DFT results

At the r2SCAN level, Cu2CdSiS4 [I-42m] shows a calculated band gap of 1.40 eV. As measured, Cu2CdSiS4 (orthorhombic, Pmn21) has a band gap of 2.45 eV.

At the HSE06 level, Cs4RbNaAs2 [P-6m2] shows a calculated band gap of 0.42 eV.

At the r2SCAN level, ordered InAs0.5Sb0.5 [C2/m] shows a calculated band gap of 0.00 eV. Measurements on InAs0.5Sb0.5 (alloy, zinc blende, F-43m) find a band gap of 0.11 eV (film, 5 K, magneto-infrared transmission).

According to PBEsol, MnCo7 [Fm-3m] (+2% biaxial strain in the (001) plane, other dimensions held) has a calculated band gap of 0.00 eV.

At the HSE06 level, cadmium stannate [R-3] shows a calculated band gap of 1.96 eV.

At the r2SCAN level, Mn2Fe3Pt2Ni [Pmm2] (remark: not the ground state) shows a calculated band gap of 0.00 eV.

According to HSE06, Zn2SnS4 [I-42m] has a calculated band gap of 2.80 eV.

According to GW (G₀W₀@r2SCAN), inverse spinel magnesium gallate [Imma] has a calculated band gap of 5.47 eV.

At the HSE06 level, PbSn2GeTe4 [Cm] shows a calculated band gap of 0.64 eV.

At the WC level, CsKScBiTe4 [P2/m] shows a calculated band gap of 1.38 eV.

According to HSE06, NaTl2GaBr4 [P2/m] has a calculated band gap of 2.20 eV.

At the r2SCAN+U level, CrPaTiO6 [P-31c] shows a calculated band gap of 1.99 eV.

At the HSE06 level, Y3CuSe6 [P2_1/m] shows a calculated band gap of 1.47 eV.

According to HSE06, olivine MgCoSiO4 has a calculated band gap of 4.53 eV.

At the HSE06 level, BaIr4S8 [C2/m] shows a calculated band gap of 1.70 eV.

At the r2SCAN level, Ba4InSn3 [Pmm2] shows a calculated band gap of 0.00 eV.